First-principles data

sodium tricyanomelaminate trihydrate (space group No. 190) by r2SCAN+rVV10 => mean Bader charge on sodium atoms 0.89 e, mean Bader charge on carbon atoms 1.70 e, mean Bader charge on oxygen atoms -1.27 e, mean Bader charge on nitrogen atoms -1.41 e, mean Bader charge on hydrogen atoms 0.61 e
Pm-3n V3Sn(111) on Pnma TaVO5(010) by r2SCAN+rVV10 (remark: this method failed a lab check: work of separation) => ideal work of separation (W_sep) 2.75 J m-2
InP₀.₈₇₅As₀.₁₂₅/Al₀.₀₆₂₅In₀.₉₃₇₅As heterostructure, pseudomorphic on GaSb(001) by HSE06+SOC => ΔEc (Al0.0625In0.9375As relative to InP0.875As0.125) -0.330 eV, ΔEv (InP0.875As0.125 relative to Al0.0625In0.9375As) -0.169 eV, theoretical energy gap of InP0.875As0.125 0.858 eV, theoretical energy gap of Al0.0625In0.9375As 0.359 eV
Ag7 Bi8 Cs1 F32 (space group No. 44) by r2SCAN0 => V/N 16 Å³/atom
Co1 Cs2 Li1 O4 (space group No. 70) by r2SCAN+U => Li NQCC (absolute value) 0.117 MHz, highest zero-field quadrupole resonance frequency of the Li nuclei 0.063 MHz, zz component of the Co electric-field-gradient tensor in its principal axis system -0.88 ×10²¹ V/m², asymmetry parameter η of the Co EFG tensor 0.37, Co NQCC (absolute value) 8.93 MHz, highest zero-field quadrupole resonance frequency of the Co nuclei 1.89 MHz
Bi1 Ca2 Mg1 Sb1 (space group No. 36) by r2SCAN shifted to the HSE06 gap+SOC => n(0) 3.25, electronic dielectric constant 10.5, n(589 nm) 4.18, zero-frequency electronic birefringence Δn(0) 0.104, Δn at 589 nm 0.330, lowest photon energy with direct absorption coefficient α_dir ≥ 1 μm⁻¹ 1.34 eV
tetragonal CuGaS₂ (110)/cubic GaP (110) heterostructure by r2SCAN+rVV10 with HSE06 band edges => ΔEv (CuGaS₂ relative to GaP) -0.18 eV, ΔEc (CuGaS₂ relative to GaP) -0.21 eV
Al1 Se8 V4 (space group No. 216) by r2SCAN (remark: doubtful: the run may have ended in a false, metastable or unconverged electronic or spin state) => D(E) averaged from about 0.4 eV below to about 0.4 eV above EF 0.386 states/eV per atom, spin polarization near EF 17.00 %, highest spin moment of any atom 1.358 μB
BaAl2Te4 (space group I4/m) by r2SCAN+rVV10 shifted to the HSE06 gap => theoretical optical absorption onset relative to Eg 0.56 eV, lowest photon energy with direct absorption coefficient α_dir ≥ 10 μm⁻¹ 3.13 eV, direct-transition absorption coefficient α(589 nm) 0.00 per μm, η_max of an ideal 0.5 μm thick solar cell (direct transitions only) 4.5 %
Al4 Ca1 (space group No. 139), (100) facet, film 6.4 angstroms in thickness by r2SCAN => D(E) averaged from about 0.2 eV below to about 0.2 eV above EF 0.477 states/eV per atom
ZnGaSi2P4 (space group P1) by r2SCAN+rVV10 => V/N 19 Å³/atom
cupric molybdate-III, -4.5% (010) biaxial strain by r2SCAN (remark: not the ground state) => lowest zone-center optical phonon frequency (negative if imaginary) 121.4 cm⁻¹
Ca1 Cu1 O12 P3 Ti1 (space group No. 161) by r2SCAN => per-atom electron population of the occupied Cu(3d) states 8.8, centre of gravity of the occupied Cu 3d states with respect to the top of the valence band -3.61 eV, per-atom electron population of the occupied Ti(3d) states 1.9, centre of gravity of the occupied Ti 3d states with respect to the top of the valence band -4.28 eV, per-atom electron population of the occupied P(3p) states 1.0, centre of gravity of the occupied P 3p states with respect to the top of the valence band -5.27 eV
In2 Pt3 (space group No. 194) by r2SCAN => shortest Pt–In distance 2.73 Å
Nb4 Si4 Ta1 Ti1 (space group No. 83), +0.5% (001) biaxial strain by r2SCAN => D(E) averaged from about 0.2 eV below to about 0.2 eV above EF 0.510 states/eV per atom, E_strain 1.013 meV atom⁻¹, average in-plane stress (σxx + σyy)/2 (tensile > 0) 1.948 GPa
vanadia (space group No. 40) by HSE06 => theoretical minimum direct band gap 2.65 eV, D_calc 2.39 g/cc, E_hull (compound itself excluded from the hull) -38 meV atom⁻¹; vs measured: V2O5 (Pmmn): smallest direct gap 2.3 eV (powder, diffuse reflectance), density 3.36 g/cm³ (293 K)
Au1 In2 La6 (space group No. 189) by PBEsol => G 17 GPa, Young's modulus E 45 GPa
tetragonal MgF₂ (101)/monoclinic La₂Si₂O₇ (001) heterostructure by r2SCAN+rVV10 with HSE06 band edges => ΔEv (MgF₂ relative to La₂Si₂O₇) -2.38 eV, ΔEc (MgF₂ relative to La₂Si₂O₇) 0.31 eV
Gd2 Hf1 O5 (space group No. 62) by r2SCAN => V/N 15 Å³/atom
Au4 Sc1 Si2 (space group No. 65) by r2SCAN => free-carrier plasma frequency 5.30 eV, rms electron group velocity at EF 7.83 ×10⁵ m/s, bulk resistivity × electron mean free path 14.5 ×10⁻¹⁶ Ω m², smallest intraband plasma frequency 4.77 eV, max. plasma freq. 5.60 eV, resistivity scaling figure of merit ρλ for the best axis 13.7 ×10⁻¹⁶ Ω m²
C5H3N3OS (space group C2/c) by r2SCAN+rVV10 shifted to the HSE06 gap => RI at 589 nm (almost normal to the bc plane) 1.55, index of refraction for b-polarized light (589 nm) 2.05, principal index of refraction at λ = 589 nm with vibration direction 3° from c 2.35
Ca3 Mo1 N3 (space group No. 176) by r2SCAN (remark: metallic, and in good metals electrons carry most of the heat) => B/G ratio 1.85, longitudinal sound velocity 5.01 km s⁻¹, sound velocity vT (shear mode) 2.81 km s⁻¹, vm 3.13 km s⁻¹, TD 358 K, minimum lattice thermal conductivity κ_min 0.87 W/mK
gamma′-Ni3Al (space group Pm-3m) by revPBE => ΔHf -0.4 eV atom⁻¹; vs measured: formation enthalpy -150.8 kJ/mol (α')
ordered MoS₀.₅Se₁.₅ (space group No. 156) by r2SCAN+D3(BJ) => V/N 20 Å³/atom
Nb4MnRh5 (space group P4/mmm) by r2SCAN => magnetic moment per atom 0.0 Bohr magnetons per atom
Ge4 Pd6 Sr1 (space group No. 187) by r2SCAN => L* (CIELAB colour) 76, a* -2, CIELAB yellow-blue coordinate b* 1, CIELAB chroma C* 2
Al3 Ca2 Zn1 (space group No. 8), (010) facet, outermost layer Al3 Ca2 Zn1, subsurface Al3 Ca2 Zn1 by r2SCAN => WF 3.7 eV
Lu1 N3 W1 (space group No. 12) by r2SCAN => theoretical lowest direct band-gap energy E_dir 1.008 eV
Na3NiMn3S8 (space group R-3m) by r2SCAN => N_3d(EF) of Ni in states/(eV·Ni atom) 0.34, N_3d(EF) of Mn in states/(eV·Mn atom) 0.60, N_3p(EF) of S in states/(eV·S atom) 0.40
CuIn4SbS8 (space group R3m), holes by HSE06+SOC => thermopower at 900 K for a doping level of 1e+18 cm⁻³ -119 uV/K, thermopower at 900 K for a doping level of 1e+19 cm⁻³ -25 uV/K, thermopower at 900 K for a doping level of 1e+20 cm⁻³ 294 uV/K, thermopower at 900 K for a doping level of 1e+21 cm⁻³ 126 uV/K
Cu2 Pt2 Zr1 (space group No. 12) by r2SCAN => mean Bader charge on zirconium atoms 1.82 e, mean Bader charge on platinum atoms -0.92 e, mean Bader charge on copper atoms 0.02 e
Bi2 I1 O4 Sm1 (space group No. 123), electrons as charge carriers by r2SCAN+SOC => thermopower at 600 K for a doping level of 1e+18 cm⁻³ -424 uV/K, thermopower at 600 K for a doping level of 1e+19 cm⁻³ -232 uV/K, thermopower at 600 K for a doping level of 1e+20 cm⁻³ -81 uV/K